Computed values

With r2SCAN meta-GGA, we obtain for Zn₂FeZr₃ in Cmmm, #65 a mean atomic volume of 17.9 Å³/atom. Calculations on L12 GaFe₃ (+1.5% uniaxial strain along [111]) with MACE-MPA-0 (machine-learned potential) yield a mean atomic volume of 12.4 Å³/atom. Measurements on unstrained GaFe3 (Pm-3m) find a volume of 12.67 Å³/atom (diffraction). Calculations on Al₈InSr₅ in R-3m, #166 with r2SCAN meta-GGA yield a mean atomic volume of 25.8 Å³/atom. With HSE06 hybrid DFT, we obtain for AlZn₂O₂N in Cmc2₁, #36 a mean atomic volume of 11.3 Å³/atom. Calculations on a random alloy of V0.75In1.25O3 in C2/c with r²SCAN+U yield a mean atomic volume of 11.8 Å³/atom. Calculations on KSbIF3 in P-1 with r2SCAN meta-GGA yield a mean atomic volume of 22.8 Å³/atom. With DFT-LDA, we obtain for r-BN (at 3 GPa) a mean atomic volume of 8.0 Å³/atom. Measurements on BN (F-43m) at ambient pressure find a volume of 5.91 Å³/atom (diffraction). With r2SCAN meta-GGA, we obtain for Tl2PbTeO8 in P2/m a mean atomic volume of 13.7 Å³/atom.